intermetallic Mo5RuIrAl [Pmm2], neutral antisite ruthenium on the iridium sublattice, 32-atom supercell by SCAN+rVV10 -> electronic DOS in a window of about ±0.4 eV centered on the Fermi energy 0.598 states/eV per atom
perovskite PrCrO3, at T = 300 K by r²SCAN+U -> wavenumber below which modes carry 50% of the heat in a polycrystal with 100 nm grains 74 cm-1, wavenumber below which modes carry 90% of the heat in a polycrystal with 100 nm grains 305 cm-1
K5InO4 [P2/m] by r2SCAN -> density 2.708 g/cm^3, mean distance to the closest neighbouring atom 2.386 angstrom, a 6.601 angstrom, lattice parameter b 3.759 angstrom, lattice constant c 9.252 angstrom, lattice parameter β (conventional cell) 91.01 °
tetragonal calcium hydride iodide (001) with a cubic yttrium nitride (100) overlayer by r²SCAN+rVV10 -> work of separation 0.30 J m⁻², shortest distance across the interface 3.62 angstrom, interface dipole Δ 0.17 eV
LiTlNd2Mo4O16 [C2/c], N on O's site, site 8f at 0.15 0.17 0.04 by r²SCAN with HSE06 band edges (remark: 4f levels left out) -> (+2/+3) triple donor level below the conduction band 3.41 eV, (+1/+2) double donor level above the valence band 0.62 eV, (+1/+2) double donor level below the conduction band 3.20 eV, acceptor ionization energy (-1/0) 1.29 eV, (-1/0) acceptor level below the conduction band 2.52 eV
Ti6O (titanium oxide) [P-31m], +2.4% axial strain in the [0001] direction by LDA -> volume 14.5 Å^3/atom; vs experimental value: unstrained Ti6O (P-31m): volume = 15.43 Å³/atom (diffraction)
CdSb2 (cadmium antimonide) [I4_122], negative charge carriers (e⁻) by HSE06+SOC -> maximum S²σ/τ at 300 K for abs(S) ≥ 100 μV/K 2.1 ×10¹⁰ W/(m K² s), maximum S²σ/τ at 600 K for abs(S) ≥ 100 μV/K 9.5 ×10¹⁰ W/(m K² s), maximum S²σ/τ at 900 K for abs(S) ≥ 100 μV/K 19 ×10¹⁰ W/(m K² s)
amorphous La31Ge27Ti27Ta15 oxide by r²SCAN+rVV10 (remark: a learned potential made the glass; this method failed its lab check; its conductivities tend to be low) -> Allen-Feldman thermal conductivity at 300 K 0.710 W/m-K, thermal diffusivity a (T = 300 K) 0.309 mm²/s
Sn on N-terminated diamond(111) by r2SCAN -> interfacial energy per unit area (γ_int) 3.47 J m⁻²
intermetallic Nb6Mo3Ru [P2_1/m] by r2SCAN -> zz component of the Ru electric-field-gradient tensor in its principal axis system -1.13 ×10²¹ V/m², EFG asymmetry (Ru) 0.50, Ru NQCC (absolute value) 12.6 MHz, highest-frequency Ru NQR line 3.62 MHz
scheelite-type DyNbO4 by HSE06 (remark: 4f levels left out) -> calculated lowest direct bandgap 5.63 eV; vs experimental value: DyNbO4 (monoclinic fergusonite, C2/c): band gap = 4.93 eV (powder, UV-vis diffuse reflectance)
La3BeAlS7 (lanthanum beryllium aluminum sulfide) [P6_3], beryllium-site lithium by r²SCAN with HSE06 band edges -> unpaired-electron count n_unp at a net charge of +1 0.00, unpaired-electron count n_unp at a net charge of 0 1, unpaired-electron count n_unp at a net charge of -1 0.00
Ca2Cu5Si3 (calcium copper silicide) [Ibam] by r2SCAN -> volume 16.0 Å^3/atom
Be2AmSi2O7 [Pmn21] by r2SCAN -> splitting between the top valence band and the next same-spin band 0.00 eV
Zn11Ga2O14 (zinc gallium oxide) [P2/m], without spin polarization by r²SCAN+U -> calculated lowest direct bandgap 1.33 eV
Rh2CrGe [Fm-3m] by r2SCAN -> reflectance trough wavelength 400 nm, R at the reflectance dip 43 %